DFT results

formula; symmetry; system; measured; theory; remark; result
(100) SrCaZnAsP surface; Cmc2₁; terminated by SrCaZnAsP over SrCaZnAsP, from the bulk band edges; -; DFT (r2SCAN); -; surface ionization energy 3.90 eV
TmRuSi; Pnma; -; -; DFT (r2SCAN); -; "unscreened plasma energy of free electrons 3.10 eV; least unscreened plasma energy over polarisations 2.12 eV; lowest plasmon 18.06 eV; sunlight absorbed by an opaque piece 49 %; daylight through a 10 nm film 27 %; width of hyperbolic range 0.00 eV"
RbAg₂MnCl₈; P1̄; -; -; r2SCAN+U+rVV10; -; "electron density of states mass 7.0 m_e; effective density of conduction states at 300 K 4.7e+20 per cm³; distance to the next conduction band of its spin 0.02 eV; hole mass 3.7 m_e; hole density of states mass 7.9 m_e; effective density of valence states at 300 K 5.5e+20 per cm³"
La₆Pt₅Cu; P1̄; -; -; DFT (r2SCAN); -; "states at the Fermi level per eV per atom of its element (La 5d) 0.79; states at the Fermi level per eV per atom of its element (La 4f) 0.097; states at the Fermi level per eV per atom of its element (Pt 5d) 0.13; states at the Fermi level per eV per atom of its element (Cu 3d) 0.091"
SrSeO4; P21/c; holes; -; r2SCAN + SOC; The holes are so heavy that they may hop rather than move in bands, which the calculation assumes; "Seebeck coefficient at 900 K (doping 1e+18 per cm³) 859 μV/K; Seebeck coefficient at 900 K (doping 1e+19 per cm³) 661 μV/K; Seebeck coefficient at 900 K (doping 1e+20 per cm³) 462 μV/K; Seebeck coefficient at 900 K (doping 1e+21 per cm³) 264 μV/K"
K14Fe4O13; P21/c; -; -; r2SCAN+U; -; "mean Bader basin volume (K) 20.7 Å³; mean Bader basin volume (Fe) 9.8 Å³; mean Bader basin volume (O) 18.9 Å³"
K2Ag; P6/mmm; -; -; BLYP; -; "density of states within about 0.2 eV of the Fermi level 0.390 states/eV per atom; mean Fermi velocity 6.739 10⁵ m/s"
SrAg₂GeS₄; I222; -; SrAg2GeS4 (tetragonal, I-42m): density = 4.688 g/cm³ (calculated from X-ray cell); DFT (r2SCAN); -; "shear modulus 18.3 GPa; Young's modulus 48.7 GPa; Poisson ratio 0.33; density 4.63 g/cm³; hydrostatic bulk modulus 44.9 GPa; universal anisotropy index 0.48"
(110) Ba₄GeSiS₈ surface; Pmc2₁; terminated by 2 S (out of Ba₂GeSiS₄) over Ba₂GeSiS₂ (out of Ba₂GeSiS₄) and 3 S, from the bulk band edges; -; hybrid DFT (HSE06); -; surface ionization energy 7.11 eV
RbNaNiAs₂; Cmcm; -; -; DFT (r2SCAN); -; "energy above hull 0.0 meV/atom; cohesive energy 2.96 eV/atom; density 4.36 g/cm³"
CuZn₃InS₅; P1; -; -; DFT (r2SCAN); -; "electrons per atom (filled shells, Cu 3d) 9.8; band centre from the valence band top (filled shells, Cu 3d) -1.21 eV; electrons per atom (filled shells, Zn 3d) 10; band centre from the valence band top (filled shells, Zn 3d) -7.01 eV; electrons per atom (filled shells, In 5s) 1.0; band centre from the valence band top (filled shells, In 5s) -7.39 eV"
InPO4·H2O; P-1; -; -; r2SCAN+rVV10; -; bulk modulus 63 GPa
Am4O4S3; Amm2; -; -; DFT (r2SCAN); -; net spin moment (with spin-orbit coupling) 23.35 μB per formula unit
VMo5Cr4; P4/mmm; -; -; DFT (r2SCAN); -; "magnetisation 0.086 T; spin polarisation at Fermi level 4 %"
Ti₃O₅; C2/m; -; -; r2SCAN+U; -; "gap slope with pressure -20.5 meV/GPa; computed gap slope with log volume 2.95 eV; computed least direct gap slope with log volume 2.95 eV; log moment slope with log volume 1.59; hydrostatic bulk modulus 144 GPa"
NbRhGa; P6₃/mmc; -; -; DFT (r2SCAN); -; "wavelength (dip in reflectance) 630 nm; reflectance (dip in reflectance) 58 %"
hexagonal WO₃; P6/mmm; (112̄0)-plane biaxial strain: +2%, cell clamped out of plane; -; DFT (LDA); doubtful; hole mass (harmonic mean over directions) 1.771 m_e
Cd₄BeSe₅; I4̄; conduction electrons; -; r2SCAN + SOC; -; "highest power factor over relaxation time (300 K) 1.4 ×10¹⁰ W/(m K² s); highest power factor over relaxation time (600 K) 3.9 ×10¹⁰ W/(m K² s); highest power factor over relaxation time (900 K) 7.0 ×10¹⁰ W/(m K² s)"
Zr₂Pd₃Au; P4mm; -; -; DFT (r2SCAN); -; "permittivity at 633 nm (ε1) 11; permittivity at 633 nm (ε2) 8.1"
Zn2HfO4; C2/m; holes; -; HSE06 + SOC; -; "Seebeck coefficient at 600 K (doping 1e+18 per cm³) 745 μV/K; Seebeck coefficient at 600 K (doping 1e+19 per cm³) 547 μV/K; Seebeck coefficient at 600 K (doping 1e+20 per cm³) 356 μV/K; Seebeck coefficient at 600 K (doping 1e+21 per cm³) 193 μV/K"
monoclinic La₂Si₂O₇(011)/cubic GaP(110) heterojunction; -; -; -; r2SCAN+rVV10 with HSE06 band edges; -; "valence offset (film less substrate) -2.43 eV; conduction offset (film less substrate) 2.31 eV"
Pd₄Cu₃Pb; I4/mmm; -; -; DFT (LDA); -; density of states within about 0.2 eV of the Fermi level 0.329 states/eV per atom
zircon-type ScVO₄; -; -; volume = 11.72 Å³/atom (diffraction); DFT (r2SCAN); -; volume 11.7 Å³ per atom
Cs2Mg(SO4)2·6H2O; P21/c; -; -; DFT (r2SCAN); -; "quadrupole coupling size (Mg) 3.82 MHz; highest NQR line (Mg) 1.06 MHz; field gradient Vzz (S) -0.65 ×10²¹ V/m²; field gradient's asymmetry (S) 0.88; quadrupole coupling size (S) 1.09 MHz; highest NQR line (S) 0.609 MHz"
GaIn₃AlN₅; R3m; -1.5% strain applied along the [112̄0] axis; -; hybrid DFT (HSE06); -; "computed smallest direct gap 1.104 eV; energy relative to the unstrained cell 1.936 meV/atom; uniaxial stress, positive in tension -3.065 GPa"
Y₂CoZnC; P4/mmm; -; -; DFT (r2SCAN); -; resistivity times mean free path along worst axis 20.2 ×10⁻¹⁶ Ω m²
hexagonal BN(0001)/cubic ScNiSb(110) interface; -; -; -; r2SCAN+rVV10; -; "work of separation 0.444 J/m²; shortest distance across 2.57 Å; interface dipole -0.806 eV"
tetragonal Pd₄S(001)/tetragonal ZnGa₂S₄(100) interface; -; -; -; r2SCAN+rVV10; -; "shortest distance across 2.32 Å; interface dipole -1.16 eV"
Ag3(PF6)Br2; C2/m; -; -; DFT (r2SCAN); -; "hole mass (at 4° from the normal to the ab plane) 0.73 m_e; hole mass (along b) 0.98 m_e; hole mass (at 4° from a) 2.5 m_e"
RbScHBP₂O₉; P1̄; -; -; DFT (r2SCAN); -; "vibrational free energy (50 K) 111 meV/atom; vibrational free energy (100 K) 109 meV/atom; vibrational free energy (200 K) 102 meV/atom; vibrational free energy (298 K) 89 meV/atom; vibrational free energy (600 K) 19 meV/atom; vibrational free energy (1000 K) -122 meV/atom"
CaBiO3; P21/c; (010) surface, ending in O over O and CaO; -; DFT (r2SCAN); -; outer atoms move out from slab middle (O) -0.54 Å
Cu(001) on HfGeO4(001) (scheelite structure); -; -; -; r2SCAN+rVV10; this method failed a lab check: a work of adhesion's change between two substrates; "work of separation 1.08 J/m²; work of adhesion (at most twice the metal's surface energy) 1.08 J/m²; contact angle 118 degrees"